Computed values

## AsSeI (space group P21/m, monoclinic)
LDA results
bulk modulus K: 24 GPa

## MgCs2H4 (space group I4/mmm, tetragonal)
AM05 results
bulk modulus K: 15 GPa

## NpTl4O5 (space group I4/m, tetragonal)
r²SCAN+rVV10 results
bulk modulus K: 46 GPa

## MAX-phase GaTi2N
PET-MAD, Reuss's bound at 300 K, on a structure that the potential relaxed and DFT didn't results
bulk modulus K: 134 GPa
measured: bulk modulus = 189 GPa (anvil cell compression)

## Ni6VSi (space group P4/mmm, tetragonal)
r²SCAN results
bulk modulus K: 238 GPa

## orthorhombic HfPbO3 (space group Pbam, orthorhombic)
RPBE results
bulk modulus K: 99 GPa
measured: bulk modulus = 142 GPa (orthorhombic perovskite)

## quartz-type BPO4
r²SCAN results
bulk modulus K: 96 GPa
measured: BPO4 (I-4): bulk modulus = 56 GPa (powder, high-pressure X-ray diffraction)

## FeSmGe (space group P4/nmm, tetragonal)
PET-OMat-S (machine-learned potential) results
bulk modulus K: 76 GPa

## VWB3 (space group Cmcm)
r²SCAN results
bulk modulus K: 323 GPa

## V2CoAl (space group Immm)
PET-OMat-S (machine-learned potential) results
bulk modulus K: 178 GPa

## CuRh3La4 (space group Pmm2, orthorhombic)
r²SCAN results
bulk modulus K: 70 GPa

## CuP2 (space group P21/c, monoclinic)
r²SCAN results
bulk modulus K: 99 GPa

## Sr2FeGaAsO3 (space group P4/nmm)
GGA-PBEsol results
bulk modulus K: 101 GPa

## FeNi9Zn2 (space group P4/mmm)
r²SCAN results
bulk modulus K: 197 GPa

## C2H4Li2N2O6S (space group P21/c, monoclinic)
r²SCAN+rVV10 results
bulk modulus K: 40 GPa

## Hf3Se4 (space group P63/m, hexagonal)
r²SCAN results
bulk modulus K: 68 GPa

## CrMoW4 (space group P4/mmm, tetragonal)
r²SCAN results
bulk modulus K: 302 GPa

## BiAgCs2Br6 (space group Fm-3m, cubic)
r²SCAN+rVV10 results
bulk modulus K: 28 GPa
measured: bulk modulus = 27.3 GPa

## Sr4GeS5 (space group I4/m, tetragonal)
PET-MAD-S 1.6 (machine-learned potential) results
bulk modulus K: 53 GPa

## LaMg6Sn2 (space group P4/mmm)
r²SCAN results
bulk modulus K: 48 GPa

## double perovskite TaCrCa2O6
r²SCAN+U results
bulk modulus K: 185 GPa

## Ga2InZr2 (space group P4/mbm, tetragonal)
HSE results
bulk modulus K: 115 GPa

## C18H22Br4Hg2S2 (space group P-1, triclinic)
r²SCAN+rVV10 results
bulk modulus K: 14 GPa

## Y4PdSn3 (space group Pmm2)
r²SCAN results
bulk modulus K: 72 GPa

## Ru2DySiC (space group Cmcm, orthorhombic)
r²SCAN results
bulk modulus K: 198 GPa

## Ga3AuCu4Y2 (space group P-4m2, tetragonal)
r²SCAN results
bulk modulus K: 108 GPa

## Ga2InTe3 (space group C2/m, monoclinic)
r²SCAN+rVV10 results
bulk modulus K: 23 GPa

## BiMnFr (space group P4/nmm, tetragonal)
GGA-PBEsol results
bulk modulus K: 14 GPa

## FeMnBO4 (space group Pnma, orthorhombic)
r²SCAN+U results
bulk modulus K: 159 GPa

## Hf4AlGe (space group I422)
r²SCAN results
bulk modulus K: 130 GPa

## CoTiAs (space group Pnma, orthorhombic)
r²SCAN results
bulk modulus K: 194 GPa

## Al2ZnRhSr (space group I4mm, tetragonal)
HSE results
bulk modulus K: 67 GPa